DFT results

## Ba<sub>2</sub>GaGeN (P2<sub>1</sub>/m)
GW (G0W0@HSE06) results
calculated energy gap: 0.59 eV

## yttrium manganese silicide YMnSi (P4/nmm), lattice parameters set to LaMnSi values
r²SCAN+D3(BJ) results
calculated energy gap: 0.00 eV

## Cs<sub>2</sub>TaBr<sub>4</sub>F<sub>2</sub> (C2/m)
HSE results
calculated energy gap: 2.53 eV

## Mg4PdAg2In (R-3m)
r²SCAN results
calculated energy gap: 0.00 eV

## ordered MgS<sub>0.5</sub>Te<sub>0.5</sub> (P1)
MS0 results
calculated energy gap: 2.62 eV

## cobalt gallium sulfide Co<sub>5</sub>GaS<sub>8</sub> (F-43m)
HSE results
calculated energy gap: 0.74 eV

## monoclinic Cu<sub>2</sub>SiS<sub>3</sub>, under +3.6% shear between [100] and [010]
GGA-PBEsol results
calculated energy gap: 1.17 eV
measured: unstrained Cu2SiS3 (Cc): band gap = 2.56 eV (powder)

## hafnium rhodium phosphide HfRhP (Pnma), +1.5% equibiaxial strain in (001)
r²SCAN results
calculated energy gap: 0.00 eV

## indium tungsten oxide In<sub>2</sub>WO<sub>6</sub> (P4<sub>2</sub>/mnm)
HSE results
calculated energy gap: 3.07 eV

## MnTcO4F (C2/m)
HSE results
calculated energy gap: 2.24 eV

## Zr-W-Cr compound Zr<sub>2</sub>W<sub>3</sub>Cr (R-3m)
GGA-PBEsol results
calculated energy gap: 0.00 eV

## iron vanadium chloride Fe<sub>2</sub>VCl<sub>8</sub> (C2/m)
HSE results
calculated energy gap: 1.91 eV

## Hf(H<sub>2</sub>PO<sub>4</sub>)(PO<sub>4</sub>)·2H<sub>2</sub>O (P2<sub>1</sub>)
HSE results
calculated energy gap: 7.31 eV

## Ca<sub>2</sub>ZnSeO<sub>6</sub> (R3), lattice parameters set to Ca<sub>2</sub>ZnWO<sub>6</sub> values
DD-RSH-CAM results
calculated energy gap: 3.67 eV

## strontium bismuth tantalum oxide Sr<sub>2</sub>BiTaO<sub>6</sub> (Fm-3m)
r²SCAN results
calculated energy gap: 2.64 eV

## Sc-Ni-Rh compound Sc<sub>2</sub>NiRh<sub>3</sub> (R-3m)
r²SCAN results
calculated energy gap: 0.00 eV

## SrTa<sub>2</sub>Sb<sub>2</sub>O<sub>11</sub> (Cm)
HSE results
calculated energy gap: 3.74 eV

## Ba3Be4Si4B4O21 (Pmn21)
HSE results
calculated energy gap: 8.08 eV

## cesium barium protactinium sulfide CsBa<sub>2</sub>PaS<sub>5</sub> (Immm)
r²SCAN+rVV10 results
calculated energy gap: 1.85 eV

## W<sub>2</sub>O<sub>3</sub>(PO<sub>4</sub>)<sub>2</sub> (Pnma)
r²SCAN results
calculated energy gap: 2.90 eV

## La-Sc-Au compound LaScAu (P4/nmm)
r²SCAN results
calculated energy gap: 0.00 eV

## KInC<sub>2</sub>O<sub>6</sub> (R-3), biaxially strained by +1.6% in the (0001) plane, cell otherwise fixed
GW (G0W0@HSE06) results
calculated energy gap: 6.94 eV

## CuSbTe (P213)
HSE results
calculated energy gap: 0.00 eV

## Sr-Ca-Au compound Sr<sub>2</sub>CaAu (Pnma), (010) face, 20.6-Å-thick slab
HSE12s results
calculated energy gap: 0.00 eV